At the r2SCAN+rVV10 level, triclinic C26H8F2N4S4 (space group P-1) shows a volume of 11.7 Å³ per atom. When C26H8F2N4S4 (P-1) is measured, the volume is 12.41 Å³/atom (298 K, diffraction).
According to r²SCAN, cubic strontium hexafluoroarsenate (space group Pm-3m) has a volume of 15.9 Å³ per atom.
According to HSEsol, monoclinic Mg8Cd8OTe3Se12 (space group C2) has a volume of 26.8 Å³ per atom.
According to r²SCAN, trigonal TlMnRuO6 (space group P312) has a volume of 11.6 Å³ per atom.
At the BEEF-vdW level, orthorhombic MoPd4Ag (space group Pmmm) shows a volume of 16.0 Å³ per atom.
According to r2SCAN+rVV10, rhombohedral KPtGa4Ge2 (space group R-3m) has a volume of 21.7 Å³ per atom.
At the r²SCAN level, TiSiO4 (space group F-43m) shows a volume of 20.5 Å³ per atom.
At the r2SCAN+D3(BJ)-ATM level, monoclinic Ba2MgAl2As4 (space group C2/m) shows a volume of 25.3 Å³ per atom.
At the rMS-RPBEl level, CaIn2Zn3 (space group P4/mmm) shows a volume of 21.8 Å³ per atom.
According to GGA-PBEsol, tetrataenite (NiFe) (remark: not the ground state) has a volume of 10.6 Å³ per atom. As measured, it has a volume of 11.49 Å³/atom (diffraction).
According to r2SCAN+U, rhombohedral CuNi2SbO6 (space group R3) has a volume of 10.3 Å³ per atom.
At the r2SCANh level, tetragonal TiSn2O4 (space group P4_2/mbc) shows a volume of 15.3 Å³ per atom.